r²SCAN+rVV10 run on Bi3O3(OH)S (P21/m) finished: volumetric mass density = 8.78 g/cm3, decomposition energy ΔEd (compound minus competing phases) = 5 meV per atom, cohesive energy = 3.88 eV per atom
HSE06@PBE run on aluminium arsenide, under biaxial strain of -2.4% in the (110) plane, other dimensions fixed finished: calculated bandgap energy = 1.84 eV; vs expt.: unstrained AlAs (zinc blende, F-43m): band gap = 2.1 eV (photoresponse of surface barrier contact)
r²SCAN+rVV10 run on YIrC (P4/mmm) finished: net transport spin polarization along the majority-spin direction = 0.0 %, root-mean-square band velocity at EF = 8.72 10⁵ m/s, minimum plasma frequency over all directions = 3.90 eV, ρ × λ = 10.4 10⁻¹⁶ Ω m², resistivity–mean free path product along the most favorable axis = 4.7 10⁻¹⁶ Ω m², resistivity–mean free path product along the least favorable axis = 25.9 10⁻¹⁶ Ω m²
r²SCAN+U run on K3Ti2V2F13 (I4/mmm) finished: formation energy = -3.31 eV per atom
r²SCAN+U run on NiFe4Ti3O12 (P-1) finished: formation energy = -2.32 eV per atom
r²SCAN+rVV10 run on Ag2InAlTe4 (I-4) finished: magnetic moment = 0.00 μB per atom
r2SCAN run on AgInSn (Fmmm) finished: average C_abs/V of a small sphere in water (λ = 700–1350 nm) = 1.9 μm² per μm³, average C_abs/V of a small sphere in water (λ = 400–700 nm) = 8.5 μm² per μm³
r2SCAN run on TiBeGe (I4/mmm) finished: bulk modulus B0 = 132 GPa
HSE06 run on RhSi3As3 (Cm) finished: calculated bandgap energy = 1.17 eV
the learned potential PET-MAD, at its own relaxed structure and not DFT's run on Hf3TiTe2 (C2/m) finished: volume from machine-learning force field relaxation without DFT refinement = 23.04 Å3/atom, ΔEf (MLIP-only relaxation) = -0.554 eV per atom, MLIP E_hull (MLIP-relaxed structure) = 33 meV per atom
r²SCAN, for the best-conducting or the mean polarisation run on ThMo2Si2C (P4/mmm) finished: ħω_p of the lowest plasmon (most conductive polarisation or polarisation average) = 17.55 eV
r2SCAN run on CoMnS2 (Pmn21) finished: calculated minimum vertical gap between the valence and conduction bands = 1.16 eV